Calculated properties

| crystal | symmetry | system | measured | method | remark | result |
|---|---|---|---|---|---|---|
| BaAlBO3F2 | P-62c | barium-site potassium (KBa) | - | r²SCAN with HSE06 band edges | further charges may be stable | emission linewidth at 300 K for electron capture by the 0 charge state 0.93 eV |
| AlSr3As3 | Cmce | electrons in the conduction band | - | r²SCAN + spin-orbit coupling | - | maximum PF/τ at 300 K with a Seebeck coefficient of at least 100 μV/K in magnitude 3.0 ×10¹⁰ W/(m K² s); maximum PF/τ at 600 K with a Seebeck coefficient of at least 100 μV/K in magnitude 11 ×10¹⁰ W/(m K² s) |
| RuTiW4Ta4 | P-1 | - | - | PET-OMat-S (machine-learned potential) | - | compression modulus 232 GPa |
| Cs2CeAcS4 | P2/m | - | - | r²SCAN+rVV10 shifted to the HSE06 gap | - | index of refraction at 589 nm for light polarized perpendicular to the ab-plane 1.97; b-axis refractive index at 589 nm 2.03; index of refraction along a at a wavelength of 589 nm 2.04 |
| Pb(001)–rhombohedral trifluoride-type AlF3(01−12) interface | - | - | - | r²SCAN+rVV10 | this method failed a lab check: a work of adhesion's change between two substrates | work of separation (WoS) 0.27 J/m^2; work of adhesion (limited to the metal's work of cohesion) 0.27 J/m^2; θc 115 ° |
| ZnCN2 | P42/mmc | (112) surface | - | r²SCAN | - | specific surface energy 0.38 J/m^2 |
| LaAc2P3 | Immm | - | - | r²SCAN + spin-orbit coupling | - | valence-band spin-orbit splitting ΔSO 0.19 eV; valence-band spin splitting 0.00 meV; linear-in-k valence-band spin-splitting parameter 0.00 eV Å; spin-splitting energy ΔE (CB) 0.00 meV; k-linear conduction-band spin-splitting coefficient 0.00 eV Å |
| SnMg4Se6 | Cc | magnesium-on-tin antisite defect (MgSn) | - | r²SCAN+rVV10 with HSE06 band edges | further charges may be stable | (-2/-1) thermodynamic transition level above the valence band edge 1.57 eV; (-2/-1) thermodynamic transition level below the conduction band edge 1.11 eV |
| Bi2Mn2Ca | P-3m1 | - | - | r²SCAN+rVV10 | - | magnitude of the Mn quadrupole coupling constant 9.64 MHz; highest NQR transition frequency for Mn 2.89 MHz; main component Vzz of the EFG tensor at Bi -0.159 ×10²¹ V/m²; quadrupole asymmetry parameter for bismuth 0.00; magnitude of the Bi quadrupole coupling constant 1.63 MHz; highest NQR transition frequency for Bi 0.271 MHz |
| HfTiN2 | P4/mmm | - | - | r²SCAN | - | magnetic moment 0.00 μB per atom |
| C5H6IN3O2 | P212121 | - | - | r²SCAN+rVV10 | - | average partial charge on carbon by Bader partitioning 0.43 e; average partial charge on hydrogen by Bader partitioning 0.31 e; average partial charge on oxygen by Bader partitioning -0.51 e; average partial charge on nitrogen by Bader partitioning -0.77 e; average partial charge on iodine by Bader partitioning -0.70 e |
| SrBaH2N2 | Amm2 | - | - | r²SCAN+D3(BJ) | - | static dielectric constant ε0 16.3 |
| beta-Mo2HfO8 | - | - | - | GGA-PBEsol | - | lowest optical phonon frequency at Γ (imaginary shown as negative) 63.83 cm^-1 |
| InAu2Pd8 | C2/m | - | - | r²SCAN | - | ΔHf -0.24 eV per atom |
| In3Au4AgBa2 | P-4m2 | - | - | r²SCAN | - | reflectance at 450 nm 61 %; reflectance at 550 nm 66 %; reflectance at 633 nm 65 %; reflectance at 650 nm 66 % |
| Al2CoY | Cmcm | - | - | r²SCAN with the coupling to phonons | - | Sommerfeld constant from r2SCAN with any spin-orbit coupling correction included 10.23 mJ/(mol K²) |
| RbSbOSe | Cc | - | - | r²SCAN+rVV10 | - | ΔHf -1.23 eV per atom |
| Pd4Hf3As4 | Pm | - | - | HSE | - | calculated VBM–CBM gap 0.00 eV |
| Mg2CdTe3 | Cc | - | - | r²SCAN | - | cell volume per atom 34.3 A^3/atom |
| Mn3RuRh12 | P4/mmm | - | - | r²SCAN | - | Mn-3d N(EF) per eV per Mn atom 0.50; Ru-4d N(EF) per eV per Ru atom 1.27; Rh-4d N(EF) per eV per Rh atom 0.99 |
| V2CaO4 | Fddd | - | V2CaO4 (Pnma): Curie-Weiss temperature = -418 K (from the magnetic susceptibility, on a single crystal) | r²SCAN+U | - | Weiss temperature 8.9 K |
| Tc4Ti4Sr7BaO24 | Pmmm | - | - | r²SCAN | - | magnetic moment 0.00 μB per atom |
| YbCd | Pm-3m | (111) surface, ending in half a plane of Cd over Yb | - | r²SCAN | - | specific surface energy 0.93 J/m^2 |
| L10 CuAu | - | uniaxial [110] strain of +1.6%, laterally clamped | - | PET-MAD-S 1.6 (machine-learned potential) | - | energy relative to the unstrained structure 2.048 meV per atom; uniaxial stress (tension positive) 2.767 GPa |